Within r²SCAN+rVV10, the Cu$_3$Au (110) [Pm-3m]/HgCdTe$_2$ (112) [P-4m2] [zincblende (110)] interface is found to have a shortest distance across the interface of 2.61 Å and an interface dipole of 0.25 eV. Within HSE06, the (101) surface of Cu2ZnI4 (space group I-42m) (5.3 Å film) is found to have a calculated energy gap of 3.7 eV. Experimentally, Cu2ZnI4 (I-42m) has a band gap of 3.1 eV (film, optical absorption). Nb2Ga (space group I4/mcm) was studied in r2SCAN, where its resistivity × MFP, worst axis equals 18.5 ×10⁻¹⁶ Ω m². Within r²SCAN with spin–orbit coupling, BaAg$_2$O$_4$ (space group I4$_1$/a) (remark: The undoped crystal's own electrons and holes change the coefficient by 10 μV/K or more up to 10¹⁹ per cm³ at 900 K, and the second set's often at heavier doping and lower temperature too. Those values hang on the gap, and on giving electrons and holes the same relaxation time. r2SCAN usually makes a gap too narrow; The holes are so heavy that they may hop rather than move in bands, which the calculation assumes) is found to have an intrinsic thermopower at 600 K of 259 μV K⁻¹ and an intrinsic thermopower at 900 K of 149 μV K⁻¹. Within PBEsol, a (001) slab of Mn$_2$Zn$_5$ (film thickness ca. 10 Å, Miller–Bravais indices {11-23} in the hexagonal parent, Cr substitution at the outermost Mn positions) is found to have a calculated energy gap of 0.0 eV. L10 PtHg was studied in r2SCAN, where its density equals 18.67 g/cm3, its signed distance to the hull of all other phases (positive above) equals 84 meV/atom, its crystal binding energy relative to isolated atoms equals 3.08 eV/atom and its density of states at the Fermi level equals 0.24 per eV per atom. K$_6$Au$_2$Se$_3$S (space group R3) was studied in PBEsol, where its static k value equals 7. Pb2O3 (space group Cmcm) was studied in GW (G₀W₀@r²SCAN), where its calculated E$_g$^dir equals 2.19 eV, its quasiparticle weight at the valence band maximum equals 0.74, its CBM quasiparticle weight Z equals 0.77, its calculated band gap with SOC equals 1.98 eV and its calculated minimum vertical band gap in the presence of SOC equals 2.17 eV. Sn$_3$Si$_7$ (space group Imm2) was studied in PET-MAD-S 1.6 (machine-learned potential), where its Θ$_D$ (elastic) equals 362.0 K. TaCoGe (space group F-43m) was studied in r2SCAN, where its avg. Bader charge (Ta) equals 1.38 e, its avg. Bader charge (Co) equals -0.94 e and its avg. Bader charge (Ge) equals -0.43 e. HfTi$_2$P (space group Cmcm) was studied in r2SCAN, where its EFG tensor eigenvalue V$_{zz}$ for Hf equals -13.7 ×10²¹ V/m², its quadrupole asymmetry parameter for hafnium equals 0.56, its magnitude of e²qQ/h at the Hf site equals 1115 MHz, its maximum hafnium nuclear quadrupole resonance (NQR) frequency equals 231 MHz, its EFG tensor eigenvalue V$_{zz}$ for Ti equals 1.82 ×10²¹ V/m² and its quadrupole asymmetry parameter for titanium equals 0.82. Within HSE06, α-Rb$_2$Te (space group Pnma) is found to have a calculated energy gap of 2.6 eV. In experiments on Rb2Te (phase not stated), the band gap is 3.3 eV. SiTe (space group C2) was studied in rVV10 (remark: doubtful: the gap is so narrow that the bands may be crossed or inverted), where its calculated energy gap equals 0.1 eV. Experiment gives SiTe (amorphous) an optical gap of 1.24 eV (mobility edge to mobility edge transition, pump-probe reflectivity). A Fe atom occupying a Si lattice site in high-temperature BaSiO$_3$ was studied in r²SCAN with HSE06 band edges, where its (-1/-2) defect level above the top of the valence band equals 5.11 eV, its (-1/-2) defect level below the bottom of the conduction band equals 1.27 eV and its (-2/-3) defect level above the top of the valence band equals 6.22 eV. Within anisotropic Eliashberg theory in r²SCAN, Sr$_4$Pt$_5$Cd (space group C2/m) is found to have an anisotropic Eliashberg T$_c$ (r2SCAN) of 1.0 K. Within r2SCAN, CsAl$_3$(Se$_2$O$_5$)$_3$(SeO$_3$)$_2$ (space group P-62c) is found to have a shear elastic modulus of 26.0 GPa, a Young's modulus (Y) of 64.0 GPa, a Poisson ratio of 0.23, a density of 3.97 g/cm3, a bulk modulus −V(∂P/∂V) of 37.4 GPa and an A$_U$ of 0.53. Within HSE06, CsCaBr$_3$ (space group I4/mcm) is found to have a calculated energy gap of 5.8 eV. Within HSE06, BaYAuTe$_3$ (space group P2$_1$/m) is found to have a calculated E$_g$^dir of 1.02 eV, a calculated band gap with SOC of 0.77 eV and a calculated minimum vertical band gap in the presence of SOC of 0.89 eV. Pt$_4$SeS$_3$ (space group P-4m2) was studied in HSE06 with spin–orbit coupling, where its Seebeck tensor component S$_{aa}$ at 900 K without doping equals -45 μV K⁻¹ and its undoped thermopower at 900 K with ∇T along c equals -555 μV K⁻¹. CdGaSbS (space group R3m) was studied in r2SCAN, where its electronic dielectric permittivity ε$_{el}$ (r2SCAN meta-GGA) equals 9.35. Within r2SCAN, BaO2 (space group C2/m) (on the lattice of SrO2) is found to have a calculated energy gap of 2.4 eV. Bi2Ge3O9 (space group P63/m) was studied in revTPSS, where its bulk modulus B equals 44 GPa. KAuS$_2$ (space group Pmmm) was studied in PET-OMat-S (machine-learned potential), where its bulk modulus B equals 26 GPa. Within r²SCAN+rVV10, IrPtBi$_4$ (space group P2/m) is found to have a bare intraband plasma frequency ħω_p of 6.76 eV, a minimum principal-axis bare plasma energy ħω_p,min of 6.06 eV, a lowest plasmon excitation energy of 16.29 eV, a LSPR quality factor −ε′/ε″ (λ = 633 nm) of 0.29, an opaque-surface solar absorptance α$_{sol}$ of 31 % and a visible light transmittance of a 10 nm film of 20 %.